Experimental results

Ca2AlFePO3 (P4/nmm, 16 atoms per cell, polycrystal, powder X-ray diffraction) | measured | volume of the conventional unit cell 203.6 Å³
ReH6CN3O4 (P-1, 30 atoms per cell, 100 K, diffraction) | measured | volume of the conventional unit cell 309.1 Å³
Cs6MnTe4 (P63mc, 22 atoms per cell, single crystal, single-crystal X-ray diffraction) | measured | volume of the conventional unit cell 1059 Å³
ZnS (α, P63mc, Z = 2, 300 K) | measured | volume of the conventional unit cell 78.7 Å³
WS2 (hexagonal 2H, P63/mmc, 6 atoms per cell, powder, 300 K, X-ray PDF refinement) | measured | volume of the conventional unit cell 106.3 Å³
Ba3Ta6Si4O23 (P-62m, Z = 1, diffraction) | measured | volume of the conventional unit cell 542.9 Å³
K2Ga2B2O7 (P321, 39 atoms per cell, diffraction) | measured | volume of the conventional unit cell 551.8 Å³
SrPt4Ge12 (Im-3, Z = 2, 295 K, powder X-ray diffraction) | measured | volume of the conventional unit cell 647.4 Å³
Na2UF6 (β2, P321, Z = 1) | measured | volume of the conventional unit cell 114.7 Å³
WS8Cl6 (P-1, Z = 2, diffraction) | measured | volume of the conventional unit cell 775.2 Å³
Zn8Cu5 (I-43m, Z = 4, diffraction) | measured | volume of the conventional unit cell 699.8 Å³
Cs2AgHoCl6 (elpasolite (cubic K2NaAlF6 type), Fm-3m, 40 atoms per cell, powder X-ray diffraction) | measured | volume of the conventional unit cell 1223 Å³
BaPb3 (hR9, R-3m, hexagonal axes, 36 atoms per cell) | measured | volume of the conventional unit cell 1185 Å³
Ba2SmMoO6 (I4/mmm, 20 atoms per cell, diffraction) | measured | volume of the conventional unit cell 304.9 Å³
KBaFeO3 (Cmce, 48 atoms per cell, diffraction) | measured | volume of the conventional unit cell 854.8 Å³
Cd3As2 (I41/acd, 160 atoms per cell, 100 K, diffraction) | measured | volume of the conventional unit cell 4058 Å³
ReH5C2O3 (P21/c, 44 atoms per cell, 150 K, diffraction) | measured | volume of the conventional unit cell 491 Å³
InAgS2 (R-3m, hexagonal axes, 12 atoms per cell, 293 K, synchrotron powder X-ray diffraction) | measured | volume of the conventional unit cell 238.4 Å³
Cs2NaInF6 (Fm-3m, 40 atoms per cell, diffraction) | measured | volume of the conventional unit cell 706.2 Å³
Sb2Ru (Pnnm, 6 atoms per cell, diffraction) | measured | volume of the conventional unit cell 126.3 Å³
Ni2Mo3N (P4132, Z = 4, diffraction) | measured | volume of the conventional unit cell 292 Å³
Sr3ZnCoO6 (R-3c, hexagonal axes, 66 atoms per cell, 295 K, diffraction) | measured | volume of the conventional unit cell 860.3 Å³
Ba3Sc2Cu2S2O5 (I4/mmm, 28 atoms per cell, synchrotron powder XRD) | measured | volume of the conventional unit cell 465.9 Å³
Ca2Ge (Pnma, Z = 4, diffraction) | measured | volume of the conventional unit cell 339.1 Å³